{"compound": "Zr6RuRh", "space_group": "I4/mmm", "system": "-1.2% biaxial strain in the (001) plane", "method": "r2SCAN+rVV10", "calculated bandgap [eV]": 0.0}
{"compound": "Cs3(B12H12)Cl", "space_group": "R-3m", "system": "(10-11) surface plane, terminated by a half layer of Cs2Cl, with H beneath", "method": "r²SCAN", "Cs surface-atom displacement along the outward normal, referenced to the slab center [Å]": -0.30, "Cl surface-atom displacement along the outward normal, referenced to the slab center [Å]": 0.09}
{"compound": "La2Y3ScTe6", "space_group": "C2/m", "method": "r2SCAN+rVV10", "CIELAB lightness L*": 52, "CIELAB a* (+ red, − green)": 19, "yellowness (b*)": 14, "CIELAB chroma C*": 23}
{"compound": "3R-AgNiO2", "method": "r²SCAN", "magnetic moment on the silver atom [μ_B]": -0.03, "magnetic moment on the nickel atom [μ_B]": 0.98, "expt.": "AgNiO2 (2H hexagonal, charge-ordered sqrt3 x sqrt3 cell, P6322): ordered moment = 1.522 μB (for Ni, 4 K, neutron powder diffraction)"}
{"compound": "GaSnSbO6", "space_group": "P-31c", "system": "mobile holes (h⁺)", "method": "r2SCAN + spin-orbit coupling", "remark": "The holes are so heavy that they may hop rather than move in bands, which the calculation assumes", "peak τ-scaled power factor σS²/τ at 600 K [×10¹⁰ W/(m K² s)]": 45, "peak τ-scaled power factor σS²/τ at 900 K [×10¹⁰ W/(m K² s)]": 47}
{"compound": "Sr2SmSbO6", "space_group": "P21/c", "method": "r²SCAN", "max. phonon frequency [cm⁻¹]": 729, "phonon band center [cm⁻¹]": 303, "θ_D (from mean phonon frequency) [K]": 582, "maximum phonon gap [cm⁻¹]": 64, "phonon zero-point energy E_ZP [meV/atom]": 56.4, "c_v at 298 K [J g⁻¹ K⁻¹]": 0.373}
{"compound": "AlSb(110)/RbSmS2(10-14) heterojunction", "method": "r2SCAN+rVV10 with HSE06 band edges", "remark": "4f levels left out", "valence band offset E_v(AlSb) − E_v(RbSmS2) [eV]": 1.61, "conduction band offset E_c(AlSb) − E_c(RbSmS2) [eV]": 0.0725}
{"compound": "MgZn2V3O8", "space_group": "C2/m", "method": "r2SCAN+U", "hull distance [meV/atom]": 0.0, "D_calc [g/cc]": 4.93}
{"compound": "half-Heusler TiNiSn", "system": "mobile electrons", "method": "r2SCAN + spin-orbit coupling", "remark": "The undoped crystal's own electrons and holes change the coefficient by 10 μV/K or more up to 10¹⁹ per cm³ at 600 K and up to 10²⁰ at 900 K, and the second set's often at heavier doping and lower temperature too. Those values hang on the gap, and on giving electrons and holes the same relaxation time. HSE06 gives these bands a gap of 0.60 eV", "thermopower S with 1e+18 carriers/cm³ at 300 K [uV/K]": -592, "thermopower S with 1e+19 carriers/cm³ at 300 K [uV/K]": -394, "thermopower S with 1e+20 carriers/cm³ at 300 K [uV/K]": -204, "thermopower S with 1e+21 carriers/cm³ at 300 K [uV/K]": -64}
{"compound": "Sc4IrPt5", "space_group": "C2/m", "method": "r²SCAN", "ε″ (interband, 3 eV)": 13, "ε″ (interband, 5 eV)": 13}
{"compound": "BaNi4As3", "space_group": "P4/mmm", "method": "r²SCAN", "ε″ (interband, 3 eV)": 6.5, "ε″ (interband, 5 eV)": 6.4}
{"compound": "CaHf(PO4)2", "space_group": "P-3m1", "method": "r²SCAN", "zz component of the Ca electric-field-gradient tensor in its principal axis system [×10²¹ V/m²]": -2.49, "Ca quadrupolar asymmetry parameter η_Q": 0.00, "magnitude of e²qQ/h at the Ca site [MHz]": 2.45, "highest nuclear quadrupole resonance frequency of calcium [MHz]": 0.526, "zz component of the Hf electric-field-gradient tensor in its principal axis system [×10²¹ V/m²]": -15.4, "Hf quadrupolar asymmetry parameter η_Q": 0.00}
{"compound": "bismuthinite (Bi2S3)", "space_group": "Pnma", "method": "vdW-DF3-opt2, under hydrostatic pressure", "bulk modulus B_0 [GPa]": 37, "expt.": "bulk modulus = 36.6 GPa (pressure-volume equation of state)"}
{"compound": "RbAsSe2", "space_group": "C2/c", "method": "r2SCAN+rVV10", "average volume of rubidium atoms by Bader partitioning [Å^3]": 29.8, "average volume of arsenic atoms by Bader partitioning [Å^3]": 24.7, "average volume of selenium atoms by Bader partitioning [Å^3]": 38.1}
{"compound": "Mg2ZnF6", "space_group": "P-3m1", "method": "r2SCAN + spin-orbit coupling", "hole-band spin splitting [meV]": 0.00, "VB spin-splitting coefficient α [eV Å]": 0.00, "conduction-band spin splitting Δ_c [meV]": 0.00, "linear spin-splitting coefficient of the conduction band [eV Å]": 0.00}
{"compound": "Ca2Pt3O8", "space_group": "R-3m", "system": "Li substituting for Ca, in equilibrium with the phases into which the crystal would decompose", "method": "r2SCAN with HSE06 band edges", "remark": "further charges may be stable", "formation energy (charge -1, Fermi level at VBM) [eV]": 2.20}